| Compound | Symmetry | Case | Method | Remark | Result | measured |
|---|---|---|---|---|---|---|
| Ba2Sr5Zn | Pbam | - | r2SCAN meta-GGA | - | density 3.13 g/cm³ | - |
| ThIrSi3 | I4mm | - | r2SCAN meta-GGA | - | absorption of a small sphere in water (400 to 700 nm) 10 μm²/μm³; absorption of a small sphere in water (700 to 1350 nm) 4.9 μm²/μm³ | - |
| a-Sn₁₅.₈In₁₄.₄Ga₆.₆O₆₃.₂ | - | - | r²SCAN+rVV10 | a learned potential made the glass | density 6.483 g/cm³; Young's modulus 118.951 GPa; mean coordination of the cations 5.576; mean bond length 2.081 Å; formation energy -1.806 eV/atom | - |
| cubic Ti₃PdN | Pm3̄m | - | r2SCAN meta-GGA | - | mean Bader basin volume (Ti) 10.2 Å³; mean Bader basin volume (Pd) 26.6 Å³; mean Bader basin volume (N) 11.2 Å³ | - |
| LiY2CrO6 | P21/c | - | r²SCAN+U | - | energy above hull 72 meV/atom; density 5.17 g/cm³ | - |
| HfNbMo | Imma | - | r2SCAN meta-GGA | - | field gradient Vzz (Hf) 1.14 ×10²¹ V/m²; field gradient's asymmetry (Hf) 0.01; quadrupole coupling size (Hf) 92.9 MHz; highest NQR line (Hf) 19.9 MHz; field gradient Vzz (Nb) 2.87 ×10²¹ V/m²; field gradient's asymmetry (Nb) 0.20 | - |
| Nb₂SnC MAX phase | - | - | revPBE+D3 | - | lattice constant a 3.204 Å; lattice constant c 13.732 Å | a = 3.245, c = 13.77 Å (hexagonal H-phase (Cr2AlC type, MAX phase), ceramic, powder X-ray diffraction) |
| SrAg6Sb2 | P4/mmm | - | r2SCAN meta-GGA | - | bulk modulus 59 GPa | - |
| tetragonal Ti₃PdZn₄ | P4/mmm | - | r2SCAN meta-GGA | - | resistivity times mean free path along worst axis 219 ×10⁻¹⁶ Ω m² | - |
| NaBH4 | P42/nmc | - | r2SCAN meta-GGA | - | hole mass (in the ab plane) 2.0 m_e; hole mass (along c) 4.6 m_e | - |
| orthorhombic BaSrGe₃ | Cmcm | - | r2SCAN meta-GGA | - | states at the Fermi level per eV per atom of its element (Ba 5d) 0.35; states at the Fermi level per eV per atom of its element (Sr 4d) 0.48; states at the Fermi level per eV per atom of its element (Ge 4s) 0.13; states at the Fermi level per eV per atom of its element (Ge 4p) 0.49 | - |
| Tl2Zr3OF12 | R-3m | - | r2SCAN meta-GGA | - | isochoric specific heat at 298 K 0.410 J/(g K) | - |
| MnPt4Al3 | R-3m | - | r2SCAN meta-GGA | - | mean Bader charge (Mn) 1.00 e; mean Bader charge (Pt) -1.86 e; mean Bader charge (Al) 2.15 e | - |
| tetragonal CaRu₄Sn₆ | I4̄2m | (001)-oriented surface, 9.8 Å slab | r²SCAN+SOC | - | surface energy 1.47 J/m² | - |
| Ca8AsP3I4 | R-3m | - | r²SCAN+rVV10 | - | field gradient Vzz (As) 3.09 ×10²¹ V/m²; field gradient's asymmetry (As) 0.00; quadrupole coupling size (As) 23.2 MHz; highest NQR line (As) 11.6 MHz; field gradient Vzz (P) 1.31 ×10²¹ V/m²; field gradient's asymmetry (P) 0.28 | - |
| orthorhombic Cs₂RbInBi₂ | Ibam | - | r²SCAN+rVV10 | - | electrons per atom (filled shells, Cs 5p) 6.0; band centre from the valence band top (filled shells, Cs 5p) -9.71 eV; electrons per atom (filled shells, Rb 4p) 6.0; band centre from the valence band top (filled shells, Rb 4p) -12.29 eV; electrons per atom (filled shells, In 5s) 1.2; band centre from the valence band top (filled shells, In 5s) -4.86 eV | - |
| monoclinic Rb₂Se₅ | C2/m | (010)-oriented surface, 8.5 Å slab | MGGAC | - | surface ionization energy 4.51 eV | - |
| tetragonal NaRa₄CuO₄(CO₃)₂ | I4̄2m | - | HSE06 hybrid DFT | - | calculated least direct gap 3.28 eV; calculated band gap with spin-orbit coupling 2.71 eV; calculated least direct gap with spin-orbit coupling 3.25 eV | - |
| Ga₂AsP(112) [zincblende (110)] on SiGe(110), coincidence cell 2 | - | - | r²SCAN+rVV10 | - | work of separation 2.47 J/m²; shortest distance across 2.29 Å; interface dipole -0.26 eV | - |
| cubic Sr₂IrPtZn₆ | Fm3̄m | - | r2SCAN meta-GGA | - | highest NQR line (Zn) 13.1 MHz | - |
| monoclinic K₂Sn₂S₅ | C2/c | - | r²SCAN+rVV10 and r²SCAN | - | electron Frohlich coupling 1.66; electron polaron binding 49 meV; hole Frohlich coupling 3.03; hole polaron binding 91 meV; hole polaron mass 3.2 m_e; mean longitudinal polar phonon 29 meV | - |
| triclinic C₄H₈N₁₀O₈ | P1̄ | at a pressure of 6 GPa | DFT-LDA | - | hole mass (harmonic mean over directions) 2.189 m_e | - |
| tetragonal Nb₇W | I4/mmm | - | GFN1-xTB (tight binding) | - | volume 18.4 Å³ per atom | - |
| orthorhombic K₂AgPSe₄ | Fddd | - | r²SCAN+rVV10 | - | distance to the next valence band 0.08 eV | - |